- CaAcAl3O7 (P2_1, No. 4): HSE06 hybrid DFT calculated minimum direct band gap 5.80 eV, calculated electronic band gap Eg with SOC included 5.67 eV, calculated min. direct gap (incl. SOC) 5.70 eV
- CaVBr4 (C2/m, No. 12): r2SCAN+U+rVV10 hole density-of-states effective mass 5.2 m0, hole effective density of states (Nv) at 300 K 2.9e+20 cm⁻³, splitting between the top valence band and the next same-spin band 0.16 eV
- GaSi2P (R3m): r2SCAN meta-GGA formation energy per atom -0.24 eV per atom
- CaNiSi2O6 (C2/c, No. 15): r2SCAN+U G-modulus 69.7 GPa, Young's modulus (Y) 176 GPa, Poisson's ratio 0.26, density 3.81 g/cm^3, K 121 GPa, universal anisotropic index 0.38 [measured: bulk modulus = 124 GPa (single crystal, single-crystal X-ray P-V data to 7.76 GPa)]
- CuAu2Zn (P4/mmm, No. 123): r2SCAN meta-GGA Vzz at the Cu nucleus 0.72 ×10²¹ V/m², asymmetry parameter of the electric field gradient at Cu 0.00, Cu quadrupolar coupling constant CQ (absolute value) 3.85 MHz, maximum copper nuclear quadrupole resonance (NQR) frequency 1.93 MHz, Vzz at the Zn nucleus -0.55 ×10²¹ V/m², asymmetry parameter of the electric field gradient at Zn 0.00
- SrCr2(P2O7)2 (P-1, No. 2): r2SCAN+U θCW 1.5 K
- Cu6NbVTe8 (P-42m): r2SCAN+SOC magnitude of the valence-band spin splitting 0.00 meV, k-linear spin-splitting coefficient of the valence band 0.15 eV Å, conduction-band spin splitting 0.00 meV
- CuMnInSe3 (Cm, No. 8): r2SCAN+rVV10 centroid of the phonon DOS 143 cm-1, Debye temperature from the first moment of the phonon density of states 274 K, largest gap in the phonon spectrum 9 cm-1, ZPVE 26.5 meV atom⁻¹, isochoric specific heat capacity (298 K) 0.303 J/(g K)
- BaCr2S4 (Pmmn, No. 59), at a temperature of 600 K: r2SCAN meta-GGA frequency at which the normalised accumulated lattice thermal conductivity reaches 50% 88 cm-1, frequency at which the normalised accumulated lattice thermal conductivity reaches 90% 197 cm-1
- WNiPd3 (Cm, No. 8): SevenNet-0 (machine-learned potential) bulk modulus B0 199 GPa
- Sr2WN3 (P-1, No. 2): r2SCAN+SOC (remark: The undoped crystal's own electrons and holes change the coefficient by 10 μV/K or more up to 10¹⁹ per cm³ at 900 K, and the second set's often at heavier doping and lower temperature too. Those values, of which some even have their sign reversed, hang on the gap, and on giving electrons and holes the same relaxation time. r2SCAN usually makes a gap too narrow. HSE06 gives these bands a gap of 1.71 eV) intrinsic S(600 K) along the σ_max axis -988 uV/K, intrinsic S(900 K) along the σ_max axis -696 uV/K, intrinsic thermopower along the second most conductive direction at 600 K -651 uV/K, intrinsic thermopower along the second most conductive direction at 900 K -511 uV/K, S (undoped, third-best conducting axis, 600 K) -849 uV/K, S (undoped, third-best conducting axis, 900 K) -620 uV/K
- La3Fe (Pnma): r2SCAN meta-GGA magnetization M 0.00 μB per atom
- wurtzite AlN, C–S defect pair (C_N–S_N): HSE06 hybrid DFT (remark: C_N(+5) may not be converged) Eb for Fermi level at the valence band maximum (isolated defects minus complex) -0.96 eV
- Ba4Sn3O10 (I4/mmm), Ba vacancy, site 4e at 0 0 0.3, in the growth that favours it most: r2SCAN with HSE06 band edges (remark: further charges may be stable) defect formation energy ΔHD,q (q = +2, EF = EV) 4.05 eV, defect formation energy ΔHD,q (q = 0, EF = EV) 5.04 eV, defect formation energy ΔHD,q (q = -1, EF = EV) 5.09 eV, defect formation energy ΔHD,q (q = -2, EF = EV) 6.13 eV
- Tl2BiP2S7 (C2/c, No. 15): PBE0 formation energy per atom -0.44 eV per atom
- RbPbAs (P6_3mc, No. 186): r2SCAN+rVV10 formation energy per atom -0.45 eV per atom
- C21H17NO (P2_1, No. 4): r2SCAN+rVV10 shifted to the HSE06 gap refractive index at 589 nm in a direction 24° from the a axis 1.77, nb(589 nm) 1.93, principal index of refraction at λ = 589 nm with vibration direction 23° from c 2.11
- junction between AlAs1−xSbx (x = 0.875) and CdSe, strained to GaAs0.25Sb0.75 (110): HSE06+SOC (remark: this method failed a lab check: barrier for electrons) Ec(second layer) - Ec(first layer) -1.050 eV
- BaRuN3 (Cmcm, No. 63): r2SCAN meta-GGA Ru quadrupolar coupling constant CQ (absolute value) 28.8 MHz, maximum ruthenium nuclear quadrupole resonance (NQR) frequency 8.02 MHz
- Ni3Se2 (01-12)/SrBiO3 (010): r2SCAN+rVV10 with HSE06 band edges (remark: this method failed a lab check: a barrier's change between two metals on one substrate) Schottky barrier height for electrons 0.54 eV, Schottky barrier height for holes 0.55 eV
- C6H7N3O3 (P2_12_12_1, No. 19), vacant H site (Va_H), 4a position, fractional coordinates 0.05, 0.38, 0.37, equilibrated with the crystal's decomposition phases: r2SCAN+rVV10 with HSE06 band edges formation energy with the Fermi level at midgap 1.33 eV
- InSiTe3 (P-31m, No. 162), p-type conduction: PBEsol on HSE06 bands+SOC m*_cond ∥ a at T = 300 K 0.22 m0, conductivity effective mass along the c axis at 300 K 1.3 m0
- Ca2MgNi4Al3 (P-4m2, No. 115): WC DOS near EF (about ±0.2 eV) 0.574 states/eV per atom
- Ca2NbIr3 (P6_3/mmc, No. 194): r2SCAN meta-GGA Vzz at the Ca nucleus 2.06 ×10²¹ V/m², asymmetry parameter of the electric field gradient at Ca 0.00, Ca quadrupolar coupling constant CQ (absolute value) 2.03 MHz, maximum calcium nuclear quadrupole resonance (NQR) frequency 0.435 MHz, Vzz at the Nb nucleus -14.6 ×10²¹ V/m², asymmetry parameter of the electric field gradient at Nb 0.00